1. Cd2SeTe (001) contacted by Dy: r²SCAN with HSE06 band edges (remark: this method failed a lab check: a barrier's change between two contacts on one III–V crystal; this method failed a lab check: a barrier's change between two nitrides or other such compounds on Si or Ge; 4f levels left out) electron barrier -0.31 eV, hole barrier 1.40 eV
2. F-43m AlSb(110) on C2/m Y2Si2O7(110): r²SCAN+rVV10 with HSE06 band edges valence offset (film less substrate) 4.13 eV, conduction offset (film less substrate) -0.937 eV
3. Cs2SnCl2At2 (I4/mmm), at 0.5 gigapascals: r2SCAN meta-GGA mean electron effective mass 0.28 m_e
4. Pd4SnSb (C2/m): r2SCAN meta-GGA plasma frequency 5.66 eV, rms Fermi velocity 7.06 ×10⁵ m/s, resistivity times mean free path 11.4 ×10⁻¹⁶ Ω m², lowest plasma frequency 4.76 eV, highest plasma frequency 6.29 eV, resistivity times mean free path along best axis 9.21 ×10⁻¹⁶ Ω m²
5. SiGe (9.375% Ge)/SiGe (37.5% Ge) heterostructure on Si(001): HSE06+SOC electron barrier from the first layer into the second 0.101 eV, hole barrier from the first layer into the second -0.291 eV, computed first layer's gap 1.046 eV, computed second layer's gap 0.856 eV
6. zinc aluminum selenide (ZnAl2Se4) (P-42m): r2SCAN meta-GGA mean Bader basin volume (Zn) 14.6 Å³, mean Bader basin volume (Al) 6.4 Å³, mean Bader basin volume (Se) 35.1 Å³
7. C13H17BrCl2N2OPtS (P-1): r²SCAN+rVV10 energy above hull 239 meV/atom, cohesive energy 4.53 eV/atom, density 2.39 g/cm³, formation energy with spin-orbit coupling -0.171 eV/atom
8. lanthanum scandium oxide (LaScO3) (R-3), cell parameters taken from LaLuO3: DFT (PBEsol) lowest optical phonon at the zone centre (negative if imaginary) 107.0 cm⁻¹, mean electronic relative permittivity 4.768, long-wavelength refractive index (mean over directions) 2.183, birefringence (extraordinary less ordinary index) -0.059; vs lab value: LaScO3 (Pnma): refractive index = 2.11 (film, ellipsometry at 400 nm)